At the DFT (r2SCAN) level, rock-salt ScS [Fm-3m] shows an electron-phonon interaction constant lambda of 0.911 and an electron mean free path at 300 K of 2.615 nm. Experiment gives it an electron–phonon coupling constant of 0.61 (rocksalt, ceramic, by McMillan's formula, specific heat with McMillan formula).
At the DFT (PBE) level, the (11-21) surface of LaB2 [P6/mmm] shows a surface energy of 0.6 J/m².
At the DFT (PBEsol) level, CaI2 [Pnnm] (remark: doubtful) shows a Poisson's ratio (Hill) of 0.302.
According to r2SCAN+rVV10, RbScI₃ [P6₃/mmc] has a ρ of 4.37 g/cc, a decomposition energy ΔE_d (compound minus competing phases) of 6 meV/atom and a cohesive energy per atom of 3.35 eV/atom.
At the r2SCAN+U level, Ba₂TiReO₆ [R-3m] shows a ρ of 7.74 g/cc.
At the DFT (r2SCAN) level, MoAl₃ [Pm-3m] (remark: without LO-TO splitting) shows a highest optical phonon frequency at Γ of 355 cm⁻¹.
According to DFT (PBEsol), delafossite CuAlO2 [R-3m] has a length of lattice vector a of 2.850 angstrom, a cell length c of 16.93 angstrom, a ρ of 5.124 g/cc, an average nearest-neighbor distance of 1.868 angstrom, a minimum first-shell coordination distance d_min of Cu of 1.855 angstrom and a longest Cu–X distance (X = first-shell neighbor) of 1.855 angstrom. Measurements on it find a = 2.864, c = 16.95 Å (rhombohedral) and a density of 5.104 g/cm³ (rhombohedral, X-ray).
According to hybrid DFT (HSE06), Cs₂SrCdBr₆ [P2₁/c] has a calculated lowest direct bandgap of 4.56 eV.
At the HSE06+D3 level, Mg₂PoI₂ [R-3m] shows a calculated lowest direct bandgap of 2.64 eV, a ρ of 5.63 g/cc and a decomposition energy ΔE_d (compound minus competing phases) of 22 meV/atom.
At the DFT (PBE) level, the (310) surface of Cs₄LiSiO₄ [I-4] (remark: perhaps lowered by a distortion) shows a surface energy of 0.0 J/m².
At the r2SCAN+rVV10 level, Rb₃AlCl₆ [Fm-3m] shows a ρ of 2.73 g/cc, a decomposition energy ΔE_d (compound minus competing phases) of 50 meV/atom and a cohesive energy per atom of 3.54 eV/atom.
At the HSE06@PBE level, GeSiO₄ [P2/c] ((001) in-plane biaxial strain of +2%, no out-of-plane cell relaxation) shows a calculated bandgap of 4.2 eV.